Simulation summary

Calculations on monazite-type yttrium phosphate (for T = 300 K) with r²SCAN yield a lattice thermal conductivity of 3.7 W/(m K), an isotopically pure lattice thermal conductivity of 3.7 W/(m K), a lattice thermal conductivity in 100 nm grains of 3.0 W/(m K), a lattice thermal diffusivity of 1.5 mm²/s, an isochoric heat capacity of 2.42 MJ/(m³ K) and a heat capacity weighted anharmonic linewidth percent of frequency of 1.8. Experimentally, YPO4 (I41/amd) has a thermal conductivity of 12.02 W/(m K) (polycrystal, 98% dense, 293 K, from thermal diffusivity and specific heat).
With r2SCAN+rVV10, we obtain for GaRhSe₃ [Pnma] (for T = 300 K) a lattice thermal conductivity (a) of 4.8 W/(m K), a lattice thermal conductivity (b) of 21 W/(m K) and a lattice thermal conductivity (c) of 5.2 W/(m K).
With r2SCAN+rVV10, we obtain for InTe [R3m] (at 600 K) a lattice thermal conductivity (a) of 3.1 W/(m K), a lattice thermal conductivity (b) of 3.1 W/(m K) and a lattice thermal conductivity (c) of 0.63 W/(m K).
With r2SCAN+rVV10, we obtain for Cs₂Mn₃Te₄ [Ibam] (for T = 300 K) a lattice thermal conductivity (a) of 1.2 W/(m K), a lattice thermal conductivity (b) of 1.1 W/(m K) and a lattice thermal conductivity (c) of 0.92 W/(m K).
With r²SCAN, we obtain for BaMnPtO6 [P312] (at 600 K) a lattice thermal conductivity of 2.9 W/(m K), an isotopically pure lattice thermal conductivity of 2.9 W/(m K), a lattice thermal conductivity in 100 nm grains of 2.5 W/(m K), a lattice thermal diffusivity of 1.1 mm²/s, an isochoric heat capacity of 2.66 MJ/(m³ K) and a heat capacity weighted anharmonic linewidth percent of frequency of 2.7.
Calculations on Zn₃MnSe₄ [I4̄2m] (for T = 600 K) with r²SCAN yield a lattice thermal conductivity (a) of 5.6 W/(m K), a lattice thermal conductivity (b) of 5.6 W/(m K) and a lattice thermal conductivity (c) of 5.6 W/(m K).
Calculations on manganese(III) arsenate [P2₁/c] (for T = 300 K) with r2SCAN+U yield a lattice thermal conductivity of 3.4 W/(m K), an isotopically pure lattice thermal conductivity of 3.4 W/(m K), a lattice thermal conductivity in 100 nm grains of 2.7 W/(m K), a lattice thermal diffusivity of 1.4 mm²/s, an isochoric heat capacity of 2.46 MJ/(m³ K) and a heat capacity weighted anharmonic linewidth percent of frequency of 2.9.
With r²SCAN, we obtain for Ba₂Cu₃O₅ [Cmmm] (for T = 300 K) a lattice thermal conductivity of 5.0 W/(m K), an isotopically pure lattice thermal conductivity of 5.0 W/(m K), a lattice thermal conductivity in 100 nm grains of 3.5 W/(m K), a lattice thermal diffusivity of 2.1 mm²/s, an isochoric heat capacity of 2.38 MJ/(m³ K) and a heat capacity weighted anharmonic linewidth percent of frequency of 2.8.